formula	space group	case	functional	remark	result	experimental value
Nb2GaC MAX phase(10-11)	P63/mmc	terminated by C over Ga	r²SCAN	-	work function 4.5 eV	-
CsRbZrTe3 (cesium rubidium zirconium telluride)	C2/c	-	r²SCAN+rVV10	-	centre of gravity of the occupied Te 5s states with respect to the top of the valence band -10.23 eV; tellurium 5p occupation number per atom 4.8; centre of gravity of the occupied Te 5p states with respect to the top of the valence band -1.75 eV	-
LiNb2S4 (lithium niobium sulfide)	C2/m	(0 0 1) surface plane	r²SCAN+rVV10	-	work function 3.6 eV	-
Ta5O7	P4/mmm	-	r²SCAN+rVV10	-	volume per atom 12 Å3/atom	-
NaLiTl2Cl8	I-4	-	r²SCAN+rVV10 shifted to the HSE06 gap	-	refractive index for 589 nm light polarised normal to the c axis 2.03; refractive index for 589 nm light polarised parallel to the c-axis 1.93	-
Na2ZnS2 (sodium zinc sulfide)	Ibam	-	r²SCAN	-	c_V(298 K) 0.665 J/g·K	-
BaCrF4 (barium chromium fluoride)	I4/mcm	-	r²SCAN+U and HSE06	-	high-frequency relative permittivity 2.27; phonon contribution to the static permittivity 4.57; refractive index (RI) 1.51; birefringence Δn 0.007; electronic zero-frequency reflectivity R(0) 0.041; electronic dipole polarizability 7.20 Å³ per formula unit	-
Zr4NSe5	C2/m	-	r²SCAN	-	average interband ε₂ between 800 and 2500 nm 6.1	-
intermetallic La2MgAu4Sn3	P-4m2	-	r²SCAN	-	lanthanum 5d occupation number per atom 2.2; centre of gravity of the occupied La 5d states with respect to the Fermi energy -2.19 eV; lanthanum 4f occupation number per atom 0.2; centre of gravity of the occupied La 4f states with respect to the Fermi energy -1.65 eV; gold 5d occupation number per atom 9.6; centre of gravity of the occupied Au 5d states with respect to the Fermi energy -5.10 eV	-
Cu2As2O7	C2/c	-	r²SCAN	-	Δa/a_0 in percent at a ΔV/V_0 of 1% 0.77; percent change in lattice parameter b per 1% change in volume 0.10; percent change in lattice parameter c per 1% change in volume 0.32	-
GaInSSe	R3m	-	PBEsol	-	crystallographic density D_x 5.786 g/cm3; avg. NN distance r_NN 2.665 Å; a 3.674 Å; unit-cell parameter c 21.77 Å; ⟨d_NN⟩ (Ga site, 6-fold coordination) 2.548 Å	-
KBaY(BO3)2	R3m	-	r²SCAN	-	electron DOS effective mass 0.57 mₑ; effective density of states at the conduction band edge at 300 K 1.1e+19 cm^-3; energy distance from the lowest conduction band to the next 0.62 eV; hole effective mass m_p* 1.8 mₑ; DOS effective mass m*_DOS (holes) 2.9 mₑ; valence-band effective DOS at 300 K 1.2e+20 cm^-3	-
Ra2ErO3Cl(0 0 1)	P4/nmm	-	r²SCAN	4f levels left out	surface ionization energy (IE) calculated with a semilocal XC functional 5.67 eV; depth of the conduction band minimum below the vacuum level in semilocal DFT 1.61 eV	-
Mn3WO6	R-3	(11-20) surface	r²SCAN+rVV10	about 0.8 eV less on a face of like energy	depth of the conduction band minimum below the vacuum level in semilocal DFT 3.35 eV; surface ionization energy (IE) calculated with a semilocal XC functional 4.70 eV	-
In3O4 (indium oxide)	P1	-	r²SCAN	-	E_f -1.6 eV/atom	-
MgSiAsP	Cc	-	r²SCAN	-	crystallographic density D_x 2.98 g/cm3; E_hull (compound itself excluded from the hull) 2 meV/atom; cohesive energy per atom 3.63 eV/atom	-
intermetallic Nb6NiRh	Pm-3	-	r²SCAN	-	average Bader volume per Nb atom 16.0 Å^3; average Bader volume per Ni atom 16.7 Å^3; average Bader volume per Rh atom 20.9 Å^3	-
PdSe	P42/mbc	-	r²SCAN	-	volume per atom 20 Å3/atom	volume 19.50 Å³/atom (153 K, diffraction)
intermetallic RhIn2	I4/mcm	-	BEEF-vdW	-	density of states within about 0.4 eV of the Fermi energy 0.538 states/eV per atom	-
zinc blende GaAs	-	arsenic antisite on the gallium site neighboring a gallium antisite on the arsenic site	HSE06	-	(+/0) defect level above the top of the valence band 0.14 eV; (+/0) defect level below the bottom of the conduction band 1.21 eV; (0/2-) defect level above the top of the valence band 1.11 eV; (0/2-) defect level below the bottom of the conduction band 0.24 eV	-
Ba2Sc2Sn2O (barium scandium tin oxide)	I4/mmm	-	LDA	-	volume per atom 26 Å3/atom	-
YSc3O6 (yttrium scandium oxide)	P21/m	positive charge carriers (holes)	r²SCAN + spin-orbit coupling	-	Seebeck coefficient S at T = 300 K and doping concentration 1e+18 cm⁻³ 564 uV/K; Seebeck coefficient S at T = 300 K and doping concentration 1e+19 cm⁻³ 367 uV/K; Seebeck coefficient S at T = 300 K and doping concentration 1e+20 cm⁻³ 180 uV/K; Seebeck coefficient S at T = 300 K and doping concentration 1e+21 cm⁻³ 39 uV/K	-
KScO2	P63/mmc	-	HSE06	-	E_f -2.9 eV/atom	-
intermetallic Ba2In4GaSn3	P-4m2	-	r²SCAN	-	distance between the nearest indium and tin atoms 2.86 Å; distance between the nearest indium and gallium atoms 2.92 Å; distance between the nearest barium and gallium atoms 3.73 Å	-
K2NaPuBr6 (potassium sodium plutonium bromide)	P21/c	-	r²SCAN+rVV10	-	μ_0M 0.18 T	-
intermetallic YNiRu2Ga4	R-3m	-	r²SCAN	-	modulus of elasticity in shear 56.1 GPa; Young modulus 147 GPa; Poisson ratio (ν) 0.31; crystallographic density D_x 8.23 g/cm3; bulk modulus 125 GPa; universal anisotropic index 1.5	-
PbYCuSe2S	Cmcm	-	r²SCAN	-	energy above the ground-state hull 12 meV/atom; cohesive energy per atom 4.37 eV/atom; crystallographic density D_x 6.58 g/cm3; energy of formation including the spin-orbit interaction -1.186 eV/atom	-
Ni2S3	R-3c	-	r²SCAN	-	11 component of the elastic stiffness tensor in Voigt notation 186 GPa; 12 component of the elastic stiffness tensor in Voigt notation 75.3 GPa; 13 component of the elastic stiffness tensor in Voigt notation 79.9 GPa; 33 component of the elastic stiffness tensor in Voigt notation 151 GPa; 44 component of the elastic stiffness tensor in Voigt notation 53.5 GPa; 14 component of the elastic stiffness tensor in Voigt notation -4.3 GPa	-
KGaCr2O8 (potassium gallium chromium oxide)	C2/m	-	r²SCAN	-	ω_LO,max 1048 cm^-1	-
CaAlSiO4F	C2/c	Ce on Ca's site	HSE06	-	(2+/+) defect level above the top of the valence band 1.37 eV; (2+/+) defect level below the bottom of the conduction band 5.90 eV; (+/-) defect level above the top of the valence band 6.72 eV; (+/-) defect level below the bottom of the conduction band 0.54 eV; (-/3-) defect level above the top of the valence band 7.25 eV; (-/3-) defect level below the bottom of the conduction band 0.02 eV	-
NH4Be2(BO3)F2	R3	-	r²SCAN+rVV10 and r²SCAN	signs depend on the cell's orientation	piezoelectric coefficient e11 0.02 C/m²; piezoelectric coefficient e14 0.04 C/m²; piezoelectric coefficient e15 -0.02 C/m²; piezoelectric coefficient e22 -0.04 C/m²; piezoelectric coefficient e31 -0.16 C/m²; piezoelectric coefficient e33 -0.22 C/m²	-
intermetallic Sc2MgPd2Zn2	C2/m	-	r²SCAN	-	density of states at the Fermi energy 0.56 per eV per atom	-